Calculated properties

Experiment gives AlF3 (phase not stated) a thermal conductivity of 0.31 W/(m K) (cross-plane, 0.194-0.544 um film on sapphire). With r²SCAN, we obtain for alpha-AlF3 (space group R-3c) a r2SCAN phonon thermal conductivity in the a direction at 300 K from Boltzmann transport theory of 18.15 W/(m·K), a κ_L along b at 300 K (r2SCAN, phonon BTE) of 18.15 W/(m·K), a c-axis lattice thermal conductivity at 300 K from the Boltzmann transport equation with r2SCAN of 25.34 W/(m·K), a cutoff MFP giving half of the total lattice thermal conductivity at 300 K by the BTE with the r2SCAN meta-GGA of 12.6 nm, a κ_L (avg., isotopically pure, 300 K, r2SCAN-BTE) of 20.55 W/(m·K) and a r2SCAN BTE 4ph share of heat-carrying phonon scattering at T = 300 K of 7.4 %. With r²SCAN, we obtain for Ga2Ge2Se5 (space group Pna21) a r2SCAN phonon thermal conductivity in the a direction at 300 K from Boltzmann transport theory of 2.58 W/(m·K), a κ_L along b at 300 K (r2SCAN, phonon BTE) of 2.09 W/(m·K), a c-axis lattice thermal conductivity at 300 K from the Boltzmann transport equation with r2SCAN of 1.53 W/(m·K), a cutoff MFP giving half of the total lattice thermal conductivity at 300 K by the BTE with the r2SCAN meta-GGA of 63.5 nm, a κ_L (avg., isotopically pure, 300 K, r2SCAN-BTE) of 2.11 W/(m·K) and a r2SCAN BTE 4ph share of heat-carrying phonon scattering at T = 300 K of 6.5 %. Calculations on LiGaGeO₄ (space group Imma, #74) with r²SCAN yield a r2SCAN phonon thermal conductivity in the a direction at 300 K from Boltzmann transport theory of 21.22 W/(m·K), a κ_L along b at 300 K (r2SCAN, phonon BTE) of 16.93 W/(m·K), a c-axis lattice thermal conductivity at 300 K from the Boltzmann transport equation with r2SCAN of 17.96 W/(m·K), a cutoff MFP giving half of the total lattice thermal conductivity at 300 K by the BTE with the r2SCAN meta-GGA of 94.8 nm, a κ_L (avg., isotopically pure, 300 K, r2SCAN-BTE) of 19.14 W/(m·K) and a r2SCAN BTE 4ph share of heat-carrying phonon scattering at T = 300 K of 2.7 %. With r²SCAN, we obtain for perovskite bismuth indate (space group Pna2₁, #33) a r2SCAN phonon thermal conductivity in the a direction at 300 K from Boltzmann transport theory of 3.35 W/(m·K), a κ_L along b at 300 K (r2SCAN, phonon BTE) of 2.98 W/(m·K), a c-axis lattice thermal conductivity at 300 K from the Boltzmann transport equation with r2SCAN of 2.82 W/(m·K), a cutoff MFP giving half of the total lattice thermal conductivity at 300 K by the BTE with the r2SCAN meta-GGA of 47.7 nm, a κ_L (avg., isotopically pure, 300 K, r2SCAN-BTE) of 3.05 W/(m·K) and a r2SCAN BTE 4ph share of heat-carrying phonon scattering at T = 300 K of 12.0 %. Calculations on zinc cobaltite (space group P2/m, #10) with r²SCAN yield a r2SCAN phonon thermal conductivity in the a direction at 300 K from Boltzmann transport theory of 12.44 W/(m·K), a κ_L along b at 300 K (r2SCAN, phonon BTE) of 17.05 W/(m·K), a c-axis lattice thermal conductivity at 300 K from the Boltzmann transport equation with r2SCAN of 5.53 W/(m·K), a cutoff MFP giving half of the total lattice thermal conductivity at 300 K by the BTE with the r2SCAN meta-GGA of 8.4 nm, a κ_L (avg., isotopically pure, 300 K, r2SCAN-BTE) of 11.37 W/(m·K) and a r2SCAN BTE 4ph share of heat-carrying phonon scattering at T = 300 K of 16.1 %. Experiment gives AlN (P63mc) a thermal conductivity of 285 W/(m K) (295 K) and a thermal conductivity of 170 W/(m K) (packaging material). Calculations on wurtzite aluminum nitride with r²SCAN yield a r2SCAN phonon thermal conductivity in the a direction at 300 K from Boltzmann transport theory of 349.45 W/(m·K), a κ_L along b at 300 K (r2SCAN, phonon BTE) of 349.45 W/(m·K), a c-axis lattice thermal conductivity at 300 K from the Boltzmann transport equation with r2SCAN of 311.56 W/(m·K), a cutoff MFP giving half of the total lattice thermal conductivity at 300 K by the BTE with the r2SCAN meta-GGA of 272.6 nm, a κ_L (avg., isotopically pure, 300 K, r2SCAN-BTE) of 337.14 W/(m·K) and a r2SCAN BTE 4ph share of heat-carrying phonon scattering at T = 300 K of 2.1 %.